DFT results

KI3O8 (P-421m)
functional: r2SCAN, of the electrons alone, at long wavelengths
refractive index (RI): 1.802
optical birefringence: 0.215

ScNbCo2Sb2 (P-4m2)
functional: DFT-PBE
net spin moment: 0.00 μB per atom

YCo2Si2 (yttrium cobalt silicide) (I4/mmm)
functional: DFT-PBEsol
density: 6.143 g/cm^3
⟨dNN⟩: 2.395 Å
lattice constant a: 3.834 Å
cell length c: 9.672 Å
mean distance between the silicon site and the 4 closest atoms: 2.248 Å
experiment: a = 3.888, c = 9.734 Å (powder, X-ray diffraction)

InSnF3 (indium tin fluoride) (P-1)
functional: optB86b-vdW
net spin moment: 0.00 μB per atom

layered α-lithium aluminate, -4.5% uniaxial strain parallel to [0001]
functional: DFT-PBEsol
lowest zone-centre optic mode frequency (negative when imaginary): 303.3 1/cm
orientation-averaged phonon thermal conductivity at 300 K: 28.95 W m⁻¹ K⁻¹
basal-plane (⊥ c) lattice thermal conductivity at T = 300 K: 36.98 W m⁻¹ K⁻¹
phonon thermal conductivity along the c-axis at 300 K: 12.90 W m⁻¹ K⁻¹
average lattice thermal conductivity of the isotopically pure crystal at 300 K: 30.57 W m⁻¹ K⁻¹
experiment: unstrained LiAlO2 (P41212): thermal conductivity = 13.5 W/(m K) (300 K, experimental value quoted from Ortiz et al.)

GaSbBP3 (P3m1), at the lattice parameters of GaAlBP3
functional: DFT-PBEsol
electronic density of states near the Fermi level (within about 0.2 eV): 0.506 states/eV per atom

Nb4NiSn2Si (I4/mcm)
functional: DFT (r2SCAN)
cell volume per atom: 17.1 Å³/atom

NbSSe (P63mc), nanosheet, 2-layer
functional: DFT (r2SCAN)
remark: doubtful: it includes the strain energy of another functional's geometry
energy of cleavage: 0.02 J m⁻²

ordered Hf0.25Ti0.75N (Cmmm)
functional: TPSS
computed Eg: 0.00 eV

Mg4O13S3 (P-43m)
functional: DFT-PBE
density: 1.37 g/cm^3
E_compound − E_competing phases: 39 meV atom⁻¹
E_coh: 4.75 eV atom⁻¹

TaMoSe4 (tantalum molybdenum selenide), nanosheet, +1.5% in-plane uniaxial strain perpendicular to the shortest lattice vector
functional: rev-vdW-DF2
computed Eg: 0.00 eV

Pt (Fm-3m)
functional: PW91
electronic density of states near the Fermi level (within about 0.2 eV): 1.913 states/eV per atom
⟨vF⟩: 4.018 10⁵ m/s

KCuSc2S4 (potassium copper scandium sulfide) (P21/m)
functional: DFT (r2SCAN)
net spin moment: 0.00 μB per atom

intermetallic CaAu4In (Cmmm)
functional: DFT (r2SCAN)
formation energy from the elements: -0.46 eV atom⁻¹

B1 lithium bromide
functional: DFT-PBE
density: 3.45 g/cm^3
E_compound − E_competing phases: 29 meV atom⁻¹
E_coh: 3.04 eV atom⁻¹
experiment: density = 3.46 g/cm³ (cubic, 298 K), cohesive energy = 149.7 kcal/mol (298 K)

CoNbO4 (cobalt niobium oxide) (C2/m)
functional: PET-OMAD
temperature derivative of pressure at constant volume and 300 K from a machine-learned interatomic potential: 1.99 MPa/K

intermetallic Ca3HgTl (Pmc21), compare: mixture
functional: PBEsol against the same mixture
formation energy with respect to competing phases (PBEsol): 25 meV atom⁻¹

intermetallic TiCu2Al (P4mm)
functional: DFT-PBEsol
elastic-constant Debye temperature TD: 385.1 K

ThRh2Si2 (thorium rhodium silicide) (I4/mmm)
functional: DFT (r2SCAN)
formation energy from the elements: -1.14 eV atom⁻¹

500 °C-annealed MoS2 with a WS2 content of 10% and tantalum doping of 10^19.3 cm⁻³ (growth conditions: 1100 °C, anion share 0.75, 10^−2 bar hydrogen)
functional: r2SCAN
remark: hydrogen from H2 or its compound with the anion, whichever gives it the lower chemical potential; in holes, at the solubility limit
log₁₀(doping limit/cm⁻³): 20.86

KSm2NiO5 (Pnma)
functional: r2SCAN+U
remark: 4f moments left out; the magnetic order is undecided
net spin moment: 0.11 μB per atom

AlIn2P2As (P3m1)
functional: DFT-PBE
CBM effective mass: 0.05 m0

TiAg2Al (P4mm)
functional: DFT (r2SCAN)
lowest zone-centre optic mode frequency (negative when imaginary): 87.79 1/cm
ρph(300 K) in the ab plane: 15.63 uOhm cm
c-axis resistivity due to electron-phonon scattering at 300 K: 18.92 uOhm cm
EPC constant λ: 0.302
electron MFP at 300 K: 8.289 nm

intermetallic CoTiSn (P63/mmc), +1% isotropic strain within the (10-10) plane
functional: DFT-PBE
cell length c: 5.588 Å
density: 7.869 g/cm^3
⟨dNN⟩: 2.635 Å
minimum first-shell distance around Co: 2.556 Å
maximum first-shell bond length around cobalt: 2.945 Å
out-of-plane strain normal to (10-10): -1.011 %

lithium barium phosphate (LiBaPO4) (P63)
functional: DFT-PBE
formation energy from the elements: -2.70 eV atom⁻¹

strontium dichromate (SrCr2O7) (P42/nmc)
functional: DFT (r2SCAN)
net spin moment: 0.00 μB per atom

HfZr2NbN4 (hafnium zirconium niobium nitride) (I-4m2)
functional: DFT-PBEsol
remark: without LO-TO splitting
highest phonon wavenumber at q = 0 (without LO–TO splitting): 543 1/cm

CePtSi (Imm2)
functional: DFT (r2SCAN)
maximum local magnetic moment: 0.91 μB
Fermi-level spin polarization magnitude: 62 %

TlNi2Se3 (thallium nickel selenide) (R-3m)
functional: DFT-PBE
density: 6.86 g/cm^3
E_coh: 3.57 eV atom⁻¹

intermetallic PtCu (P63/mmc)
functional: DFT-PBEsol
electronic density of states near the Fermi level (within about 0.2 eV): 1.262 states/eV per atom
⟨vF⟩: 2.667 10⁵ m/s
unscreened plasma energy averaged over polarisation directions: 5.399 eV
ab-plane unscreened plasma frequency: 5.159 eV
intraband plasma frequency ωp (E ∥ c): 5.850 eV
directionally averaged resistivity–mean free path product: 7.130 10⁻¹⁶ Ω m²

intermetallic NbRh3 (Pm-3m)
functional: DFT-PBEsol
bulk elastic modulus: 284 GPa

SnPb3S4 (Cmmm), neutral S vacancy (next to 5 Pb and 1 Sn), 32-atom cell
functional: DFT-PBEsol
average outward relaxation of the first-neighbor shell around the defect: -0.097 Å
greatest distance moved by any host atom: 0.189 Å